Ti2Pd2GaBi (No. 122) by r2SCAN meta-GGA -> isochoric molar heat capacity at 50 K 41.4 J/(mol K), isochoric molar heat capacity at 100 K 95.4 J/(mol K), isochoric molar heat capacity at 200 K 132.0 J/(mol K), isochoric molar heat capacity at 298 K 141.0 J/(mol K), isochoric molar heat capacity at 600 K 147.6 J/(mol K), isochoric molar heat capacity at 1000 K 148.8 J/(mol K)
CaLa2AlO (No. 123) by r2SCAN meta-GGA -> energy above the ground-state hull 46 meV per atom, cohesive energy 4.71 eV atom⁻¹, DOS at the Fermi level 0.46 per eV per atom, bare Sommerfeld coefficient 5.45 mJ/(mol K²), density ρ 4.88 g/cm^3
Ca2HfMoO6 (No. 14) by r2SCAN+U -> isochoric molar heat capacity at 50 K 26 J/(mol K), isochoric molar heat capacity at 100 K 83 J/(mol K), isochoric molar heat capacity at 200 K 161 J/(mol K), isochoric molar heat capacity at 298 K 198 J/(mol K), isochoric molar heat capacity at 600 K 234 J/(mol K), isochoric molar heat capacity at 1000 K 243 J/(mol K)
lithium selenogallate (LiGaSe2) (No. 122), element: Se by a learned potential, harmonic, at constant volume, without any electrons' part, on a structure that the potential relaxed and DFT didn't -> constant-volume heat capacity CV at 298 K (MLIP, harmonic approximation) 90.0 J/(mol K) [lab value: LiGaSe2 (Pna21): heat capacity = 96.2 J/(mol K) (295 K, calorimetry)]
PtNi5 (No. 123) by PBEsol+DMFT -> electronic specific heat coefficient 101.40 mJ/(mol K²)
coesite (SiO2) (C2/c) by PBEsol, quasi-harmonic to first order, at constant pressure, with the electrons' part, if any -> constant-pressure heat capacity at 300 K calculated with PBEsol 45.3 J/(mol K) [lab value: heat capacity = 43.51 J/(mol K) (coesite, 298 K)]
VNi2Pt (No. 119) by r2SCAN meta-GGA -> energy above the ground-state hull 0.0 meV per atom, cohesive energy 5.29 eV atom⁻¹, DOS at the Fermi level 0.71 per eV per atom, bare Sommerfeld coefficient 6.72 mJ/(mol K²), density ρ 12.36 g/cm^3, formation energy with SOC -0.381 eV atom⁻¹
Ni3Sn2Sb (No. 63), (110) surface plane, film thickness 5.9 Å by PBEsol+DMFT -> electronic specific heat coefficient 9.330 mJ/(mol K²)
ScMo4 (No. 87) by r2SCAN meta-GGA -> energy above the ground-state hull 54 meV per atom, cohesive energy 5.26 eV atom⁻¹, DOS at the Fermi level 0.82 per eV per atom, bare Sommerfeld coefficient 9.65 mJ/(mol K²), density ρ 8.67 g/cm^3
L10 MnPd (P4/mmm) by r2SCAN meta-GGA -> isochoric molar heat capacity at 50 K 12.8 J/(mol K), isochoric molar heat capacity at 100 K 32.2 J/(mol K), isochoric molar heat capacity at 200 K 44.2 J/(mol K), isochoric molar heat capacity at 298 K 47.2 J/(mol K), isochoric molar heat capacity at 600 K 49.2 J/(mol K), isochoric molar heat capacity at 1000 K 49.6 J/(mol K)
Ba3NbAs3O (No. 62) by r2SCAN+rVV10 -> isochoric molar heat capacity at 50 K 84.0 J/(mol K), isochoric molar heat capacity at 100 K 137.6 J/(mol K), isochoric molar heat capacity at 200 K 173.6 J/(mol K), isochoric molar heat capacity at 298 K 185.6 J/(mol K), isochoric molar heat capacity at 600 K 195.2 J/(mol K), isochoric molar heat capacity at 1000 K 198.4 J/(mol K)
Pd2TiSb (No. 123) by r2SCAN meta-GGA -> energy above the ground-state hull 129 meV per atom, cohesive energy 4.37 eV atom⁻¹, DOS at the Fermi level 0.51 per eV per atom, bare Sommerfeld coefficient 4.76 mJ/(mol K²), density ρ 9.53 g/cm^3, formation energy with SOC -0.510 eV atom⁻¹
RhCoZnAl (No. 216) by PBEsol+DMFT -> electronic specific heat coefficient 5.064 mJ/(mol K²)
AgGaSeS (No. 9) by r2SCAN meta-GGA -> vibrational entropy S_vib at T = 50 K 27.6 J/(mol K), vibrational entropy S_vib at T = 100 K 62.0 J/(mol K), vibrational entropy S_vib at T = 200 K 114.8 J/(mol K), vibrational entropy S_vib at T = 298 K 150.8 J/(mol K), vibrational entropy S_vib at T = 600 K 218.0 J/(mol K), vibrational entropy S_vib at T = 1000 K 268.4 J/(mol K)
La3Ag4Si4 (No. 71) by r2SCAN meta-GGA -> energy above the ground-state hull 41 meV per atom, cohesive energy 4.35 eV atom⁻¹, DOS at the Fermi level 0.28 per eV per atom, bare Sommerfeld coefficient 7.3 mJ/(mol K²), density ρ 6.74 g/cm^3
CoMn3 (No. 129) by PBEsol+DMFT -> electronic specific heat coefficient 22.024 mJ/(mol K²)
Mg16TaAl12 (No. 160) by r2SCAN meta-GGA -> energy above the ground-state hull 72 meV per atom, cohesive energy 2.70 eV atom⁻¹, DOS at the Fermi level 0.39 per eV per atom, bare Sommerfeld coefficient 27.0 mJ/(mol K²), density ρ 2.67 g/cm^3, formation energy with SOC 0.007 eV atom⁻¹
Zr2PtSb4 (No. 11) by PET-MAD, harmonic, at constant volume, on a structure that the potential relaxed and DFT didn't -> constant-volume heat capacity CV at 298 K (MLIP, harmonic approximation) 168.7 J/(mol K)
Co2AgAl3 (P3m1), on the lattice of Co2CuAl3 by PBEsol+DMFT -> electronic specific heat coefficient 53.640 mJ/(mol K²)
LaFe3 (No. 166) by r2SCAN meta-GGA -> energy above the ground-state hull 160 meV per atom, cohesive energy 4.32 eV atom⁻¹, DOS at the Fermi level 0.84 per eV per atom, bare Sommerfeld coefficient 7.88 mJ/(mol K²), density ρ 7.54 g/cm^3
TaW2Mo8 (C2/m) by r2SCAN meta-GGA -> energy above the ground-state hull 4 meV per atom, cohesive energy 6.32 eV atom⁻¹, DOS at the Fermi level 0.45 per eV per atom, bare Sommerfeld coefficient 11.7 mJ/(mol K²), density ρ 12.52 g/cm^3, formation energy with SOC -0.051 eV atom⁻¹
W2RuB2 (No. 128) by r2SCAN meta-GGA -> energy above the ground-state hull 5 meV per atom, cohesive energy 7.24 eV atom⁻¹, DOS at the Fermi level 0.27 per eV per atom, bare Sommerfeld coefficient 3.20 mJ/(mol K²), density ρ 14.74 g/cm^3, formation energy with SOC -0.298 eV atom⁻¹
Sc3Rh2Al9 (No. 71) by r2SCAN meta-GGA -> energy above the ground-state hull 84 meV per atom, cohesive energy 4.62 eV atom⁻¹, DOS at the Fermi level 0.24 per eV per atom, bare Sommerfeld coefficient 8.1 mJ/(mol K²), density ρ 4.11 g/cm^3
RhNiP (No. 216), with the lattice vectors of CuNiP by PBEsol+DMFT -> electronic specific heat coefficient 3.708 mJ/(mol K²)
CuMg5O6 (No. 12) by r2SCAN meta-GGA -> vibrational entropy S_vib at T = 50 K 2 J/(mol K), vibrational entropy S_vib at T = 100 K 24 J/(mol K), vibrational entropy S_vib at T = 200 K 102 J/(mol K), vibrational entropy S_vib at T = 298 K 181 J/(mol K), vibrational entropy S_vib at T = 600 K 361 J/(mol K), vibrational entropy S_vib at T = 1000 K 506 J/(mol K)
Hf2TaZn6 (No. 191) by r2SCAN meta-GGA -> energy above the ground-state hull 66 meV per atom, cohesive energy 3.46 eV atom⁻¹, DOS at the Fermi level 0.56 per eV per atom, bare Sommerfeld coefficient 11.88 mJ/(mol K²), density ρ 10.76 g/cm^3, formation energy with SOC -0.179 eV atom⁻¹
Ba2Ni2ClF7 (P21/m) by r2SCAN+U -> isochoric molar heat capacity at 50 K 64 J/(mol K), isochoric molar heat capacity at 100 K 150 J/(mol K), isochoric molar heat capacity at 200 K 236 J/(mol K), isochoric molar heat capacity at 298 K 266 J/(mol K), isochoric molar heat capacity at 600 K 290 J/(mol K), isochoric molar heat capacity at 1000 K 296 J/(mol K)
YScAu6 (No. 25) by r2SCAN meta-GGA -> energy above the ground-state hull 13 meV per atom, cohesive energy 4.30 eV atom⁻¹, DOS at the Fermi level 0.37 per eV per atom, bare Sommerfeld coefficient 6.88 mJ/(mol K²), density ρ 14.45 g/cm^3, formation energy with SOC -0.720 eV atom⁻¹
SrBi2O6 (No. 162) by r2SCAN meta-GGA -> vibrational entropy S_vib at T = 50 K 23.4 J/(mol K), vibrational entropy S_vib at T = 100 K 66.6 J/(mol K), vibrational entropy S_vib at T = 200 K 146.7 J/(mol K), vibrational entropy S_vib at T = 298 K 211.5 J/(mol K), vibrational entropy S_vib at T = 600 K 350.1 J/(mol K), vibrational entropy S_vib at T = 1000 K 460.8 J/(mol K)
Ca8Sn2Bi (C2/m) by r2SCAN meta-GGA -> energy above the ground-state hull 98 meV per atom, cohesive energy 2.89 eV atom⁻¹, DOS at the Fermi level 0.33 per eV per atom, bare Sommerfeld coefficient 8.5 mJ/(mol K²), density ρ 3.32 g/cm^3, formation energy with SOC -0.568 eV atom⁻¹
Sc5InN6 (No. 164) by r2SCAN meta-GGA -> wavenumber of the lowest-lying optical phonon at the Brillouin zone centre (negative if imaginary) 92.85 cm^-1, orientation-averaged linear thermal expansion coefficient αL(300 K) 8.118 ppm/°C, Gruneisen gamma at 300 K 1.848, Cp(300 K) 234.5 J/(mol K), entropy at 298.15 K 211.2 J/(mol K)
SrCd2As2 (P-3m1) by r2SCAN+rVV10 -> isochoric molar heat capacity at 50 K 55.5 J/(mol K), isochoric molar heat capacity at 100 K 96.5 J/(mol K), isochoric molar heat capacity at 200 K 116.5 J/(mol K), isochoric molar heat capacity at 298 K 121.0 J/(mol K), isochoric molar heat capacity at 600 K 123.5 J/(mol K), isochoric molar heat capacity at 1000 K 124.5 J/(mol K)